Simulation summary

r2SCAN+rVV10 run on BaLaCuTeSeS (Pnma) finished: m_e*[010] = 0.38 m0, m_e*[100] = 0.88 m0, effective electron mass in the c direction = 1.6 m0
r2SCAN+rVV10 run on Tl6In3Br14 (P3) finished: hole effective mass in the ab plane = 20 m0
DFT (r2SCAN) run on Fe3SnGe (R-3m), spins parallel finished: DOS within ~0.2 eV of E_F = 0.595 states/eV per atom, spin polarisation near the Fermi level = -16.66 %, max. atomic spin moment m_s = 2.568 μB
DFT (r2SCAN) run on gadolinium aluminate (Imma) finished: calculated bandgap energy = 4.5 eV; vs expt.: GdAlO3 (Pnma): optical gap = 7.08 eV (host exciton energy)
r2SCAN+rVV10 run on In2Sn2S3 (C2/c) finished: 46 component of the elastic stiffness tensor in Voigt notation = 6.5 GPa
DFT (r2SCAN) run on CaYNi2P2 (P-3m1) finished: n(Y 4d) per atom summed over filled states = 2.1, n(Ni 3d) per atom summed over filled states = 9.0, barycentre of the filled part of the Ni 3d band referenced to the Fermi energy = -1.90 eV, n(P 3p) per atom summed over filled states = 4.2, barycentre of the filled part of the P 3p band referenced to the Fermi energy = -3.69 eV
HSE06 + spin-orbit coupling run on SrPt3Al2 (P6/mmm) finished: intrinsic σ/τ at 300 K = 590 ×10¹⁸ per Ω m s, intrinsic σ/τ at 600 K = 610 ×10¹⁸ per Ω m s, intrinsic σ/τ at 900 K = 620 ×10¹⁸ per Ω m s
r2SCAN with the gap of HSE06, with independent particles run on Ga2Al3SI9 (P1) finished: film extinction coefficient at 193 nm = 1.16, index of refraction of the film at 193 nm = 2.17
hybrid DFT (HSE06) run on MnGeO2 (P21) finished: calculated minimum direct band gap = 2.68 eV
r2SCAN+rVV10 with HSE06 band edges run on Cu2HgSnTe2Se2 (C2), substitutional fluorine impurity at the tellurium site (F_Te), defect formation energy minimized over growth conditions (remark: further charges may be stable) finished: formation energy with the Fermi level at midgap = 1.35 eV
DFT-PBEsol run on SrPtBi2 (Cmmm) finished: lowest ω_opt(Γ) (< 0 if imaginary) = 53.26 cm^-1
DFT (r2SCAN) run on SrZn4Si3 (P4/mmm) finished: bulk modulus = 76 GPa
DFT (r2SCAN) run on ordered Cs1.5Na0.5TcO4 (C2/m) finished: mean Bader basin volume V_Bader of Cs = 34.1 Å3, mean Bader basin volume V_Bader of Na = 9.3 Å3, mean Bader basin volume V_Bader of Tc = 12.1 Å3, mean Bader basin volume V_Bader of O = 18.4 Å3
r2SCAN+U run on orthorhombic perovskite neodymium cobaltite, evaluated at temperature T = 600 K finished: lattice contribution to the thermal conductivity = 3.3 W/(m·K), lattice thermal conductivity without isotope scattering = 3.3 W/(m·K), lattice thermal conductivity κ_L for 100 nm grains = 2.5 W/(m·K), thermal diffusivity of the lattice = 0.92 mm²/s, C_V = 3.57 MJ/(m³ K), anharmonic phonon line width in % of frequency (heat-capacity-weighted average) = 4.6
DFT-PBEsol run on SrAg2Al (R3m) finished: DOS within ~0.2 eV of E_F = 0.531 states/eV per atom, mean Fermi speed = 6.589 10⁵ m/s, polycrystalline shear modulus in the Voigt-Reuss-Hill approximation = 14.38 GPa, polycrystalline Young's modulus (Hill) = 39.01 GPa, elastic stiffness coefficient c11 = 98.33 GPa, elastic stiffness coefficient c12 = 39.52 GPa
DFT (r2SCAN) run on Nb2Mn3Ni(0001) (P63/mmc), terminated by half a plane of Ni over Nb finished: mean in-plane tensile surface stress = -0.9 N/m